| compound | space group | case | theory | remark | result | observed |
|---|---|---|---|---|---|---|
| chalcopyrite AgGaS2 | I-42d | - | r2SCAN meta-GGA | - | ordinary refractive index 2.520; refractive index for light polarized along the c axis 2.460 | refractive index 2.34 (single crystal, at 10600 nm, in the basal plane, 293 K), refractive index 2.507 (tetragonal (-42m), at 633 nm, along c) |
| BaCuRuO5 | P-1 | - | r2SCAN meta-GGA | - | net spin moment 0.1 Bohr magnetons per atom | - |
| Nd3Ga | Pm-3m | - | r2SCAN meta-GGA | - | temperature coefficient of resistance (TCR) at 300 K 0.34 % per K; 77 K resistivity 30 micro-ohm cm; 8 nm wire resistivity at 300 K along the best of three axes 140 micro-ohm cm; current-weighted electron mean free path at 300 K 1.1 nm; Drude scattering time τ at 300 K 2.2 fs; electronic part of the thermal conductivity at 300 K derived from the electrical resistivity via the W–F law 5.6 W/(m K) | - |
| Rh4PdGa3 | P4/mmm | - | r2SCAN meta-GGA | - | Rh-4d N(E_F) per eV per Rh atom 0.93; Pd-4d N(E_F) per eV per Pd atom 1.07; Ga-4s N(E_F) per eV per Ga atom 0.019; Ga-4p N(E_F) per eV per Ga atom 0.093 | - |
| amorphous SiN1.333 | - | Ti_i | HSE06 hybrid DFT | this method missed its lab check in oxides; a learned potential made the glass; only 2 of 6 sites gave a value | spread (1σ) across sites of the vertical defect level above E_v for charge +2 to +1 0.09 eV | - |
| Ag7PdF12 | R-3 | - | r2SCAN meta-GGA | - | electron occupation of the 4d subshell per silver atom 9.8; mean energy of the filled silver 4d states measured from the Fermi level -1.87 eV; electron occupation of the 4d subshell per palladium atom 7.7; mean energy of the filled palladium 4d states measured from the Fermi level -4.50 eV; electron occupation of the 2p subshell per fluorine atom 5.6; mean energy of the filled fluorine 2p states measured from the Fermi level -4.21 eV | - |
| KNaAl2Te4 | P4/mcc | - | HSE06 hybrid DFT | - | calculated minimum direct energy gap 2.23 eV | - |
| Ca2InO3F | P4/nmm | - | r2SCAN + spin-orbit coupling | - | energy separation of the spin-split valence bands 0.00 meV; k-linear spin-splitting coefficient of the valence band 0.00 eV Å; spin-orbit-induced spin splitting in the conduction band 0.00 meV; conduction band spin splitting parameter α_c 0.00 eV Å | - |
| Ag8GeS6 | Pna21 | - | optB88-vdW | it relaxed far from the starting structure | volume per atom 20 Å³ per atom | volume 19.99 Å³/atom (diffraction) |
| BiScO3 | R3c | p-type carriers | r2SCAN + spin-orbit coupling | - | thermopower S with 1e+18 carriers/cm³ at 600 K 869 uV/K; thermopower S with 1e+19 carriers/cm³ at 600 K 671 uV/K; thermopower S with 1e+20 carriers/cm³ at 600 K 472 uV/K; thermopower S with 1e+21 carriers/cm³ at 600 K 273 uV/K | - |
| V2WMoSi8 | P2/m | Hf_V (site 2 of 2), 1 in 4 | r2SCAN meta-GGA | - | average DOS within approximately ±0.4 eV of the Fermi level 0.285 states/eV per atom | - |
| TcO2F3 | P-1 | - | r2SCAN+rVV10 | - | shear elastic modulus 7.1 GPa; E-modulus 18.8 GPa; lateral contraction ratio ν 0.31; ρ_calc 3.72 g/cm3; bulk modulus (K) 16.6 GPa; universal elastic anisotropy index 2.5 | - |
| BaMgPO4F | C2/c | - | DFT (PBEsol) | - | volume per atom 13 Å³ per atom | - |
| Al2SnSe | I-42d | - | r2SCAN meta-GGA | - | net spin moment 0.0 Bohr magnetons per atom | - |
| InGaGe2Te | I-4m2 | - | G₀W₀@HSE06 with spin-orbit coupling | - | E_inv (G0W0, negative for inverted bands) 0.46 eV; energy margin of the class assignment at the G0W0 level 0.46 eV; lasting inversion energy from one-shot GW 0.46 eV | - |
| PtGeS | Pca21 | (100) face, 8.8 Å film | DFT-LDA | doubtful: it includes the strain energy of another functional's geometry | E_surf 1.4 J/m^2 | - |